MgFe6Ge6 in P6/mmm was studied in PBEsol, where its near-Fermi-level density of states (DOS, window half-width ≈ 0.4 eV) equals 0.815 states/eV per atom, its spin polarization ratio near the Fermi energy equals -51.21 % and its maximum atom-resolved spin moment equals 1.300 μ_B. Experiment gives MgFe6Ge6 (P6/mmm) an ordered moment of 1.59 μB (for Fe, powder neutron diffraction).
Cu2Ni2InSb in #44 (m/n superlattice, m = 1, n = 1) was studied in PBEsol, where its near-Fermi-level density of states (DOS, window half-width ≈ 0.4 eV) equals 0.644 states/eV per atom.
Neutral interstitial Pd in SrPd2InSi in #129 (supercell size: 30 atoms) was studied in r2SCAN+D3(BJ), where its near-Fermi-level density of states (DOS, window half-width ≈ 0.4 eV) equals 0.472 states/eV per atom.
La4PdZn in #124 was studied in r2SCAN (remark: doubtful: it relaxed to a cell whose proportions differ from the given one's by over 8%), where its near-Fermi-level density of states (DOS, window half-width ≈ 0.4 eV) equals 1.211 states/eV per atom.
Within PBEsol, Ag10PtAu in #69 ((100) in-plane biaxial strain of +3%, no out-of-plane cell relaxation) is found to have a near-Fermi-level density of states (DOS, window half-width ≈ 0.4 eV) of 0.292 states/eV per atom, an E_strained − E_unstrained of 24.32 meV/atom and a mean biaxial stress (tension positive) of 7.272 GPa.
Within r2SCAN, Lu2Rh5B4 in #69 is found to have a near-Fermi-level density of states (DOS, window half-width ≈ 0.4 eV) of 0.294 states/eV per atom.
A neutral Ir antisite on the Zn site in Ir2ZnGa in #123 (supercell size: 32 atoms) was studied in HSE06, where its near-Fermi-level density of states (DOS, window half-width ≈ 0.4 eV) equals 0.211 states/eV per atom.
Ru2TaVO8 in #44 ((010) in-plane biaxial strain of +2.4%, no out-of-plane cell relaxation) was studied in r2SCAN+SOC, where its near-Fermi-level density of states (DOS, window half-width ≈ 0.4 eV) equals 0.449 states/eV per atom.
Within MS-PBEl, YNi4Ga6 in #187 is found to have a near-Fermi-level density of states (DOS, window half-width ≈ 0.4 eV) of 0.377 states/eV per atom.
W2Re2S5Te3 in #156 (under biaxial strain of +1% in the (0001) plane) was studied in WC, where its near-Fermi-level density of states (DOS, window half-width ≈ 0.4 eV) equals 0.381 states/eV per atom.
Within r2SCAN, a substitutional Sc impurity at the Zr site in Zr4AuAs in #124 (site fraction 1/16) is found to have a near-Fermi-level density of states (DOS, window half-width ≈ 0.4 eV) of 0.771 states/eV per atom.
Within MS-PBEl, VAu2 in Cmcm (-1.5% biaxial strain in the (001) plane) is found to have a near-Fermi-level density of states (DOS, window half-width ≈ 0.4 eV) of 0.534 states/eV per atom and a maximum atom-resolved spin moment of 1.999 μ_B.
A neutral vacancy on the Rh sublattice in Mg3RhAg2 in #164 (supercell size: 48 atoms) was studied in PBEsol, where its near-Fermi-level density of states (DOS, window half-width ≈ 0.4 eV) equals 0.335 states/eV per atom.
Within r2SCAN, SrFeN2 in #64 (under biaxial strain of +0.75% in the (100) plane) is found to have a near-Fermi-level density of states (DOS, window half-width ≈ 0.4 eV) of 0.606 states/eV per atom, an E_strained − E_unstrained of 0.901 meV/atom and a mean biaxial stress (tension positive) of 1.581 GPa.
A substitutional In impurity at the Mo site in MoP2 (molybdenum diphosphide) in #36 (25% In substitution) was studied in r2SCAN, where its near-Fermi-level density of states (DOS, window half-width ≈ 0.4 eV) equals 0.284 states/eV per atom.
Within rev-vdW-DF2, CaCo2SiGe in I4mm is found to have a near-Fermi-level density of states (DOS, window half-width ≈ 0.4 eV) of 0.532 states/eV per atom.
Within r2SCAN+D3(BJ), TaWSSe3 in #164 (pressure: 2 GPa) is found to have a near-Fermi-level density of states (DOS, window half-width ≈ 0.4 eV) of 0.316 states/eV per atom.
Within r2SCAN, a neutral vacancy on the W sublattice in Ta2WRu in #225 (supercell size: 32 atoms) is found to have a near-Fermi-level density of states (DOS, window half-width ≈ 0.4 eV) of 0.367 states/eV per atom.
Ga6Te3S2 in #12 was studied in r2SCAN, where its near-Fermi-level density of states (DOS, window half-width ≈ 0.4 eV) equals 0.320 states/eV per atom.
Within HSE06, Ba2CoCuN2 in #47 is found to have a near-Fermi-level density of states (DOS, window half-width ≈ 0.4 eV) of 0.155 states/eV per atom and a maximum atom-resolved spin moment of 1.785 μ_B.
Within HSE06, a substitutional Zr impurity at the Nb site (site 3 of 3) in CaNb3O8 in #1 (site fraction 1/9) is found to have a near-Fermi-level density of states (DOS, window half-width ≈ 0.4 eV) of 0.124 states/eV per atom.
Within HSE06, MnIr4Ge6 in I-42m (remark: not the ground state) is found to have a near-Fermi-level density of states (DOS, window half-width ≈ 0.4 eV) of 0.132 states/eV per atom, a spin polarization ratio near the Fermi energy of -6.27 % and a maximum atom-resolved spin moment of 4.670 μ_B.
A substitutional Br impurity at the B site in hexagonal magnesium diboride (site fraction 1/48) was studied in PBEsol, where its near-Fermi-level density of states (DOS, window half-width ≈ 0.4 eV) equals 0.203 states/eV per atom.
Within r2SCAN+SOC, BaInP in Pnma is found to have a near-Fermi-level density of states (DOS, window half-width ≈ 0.4 eV) of 0.166 states/eV per atom.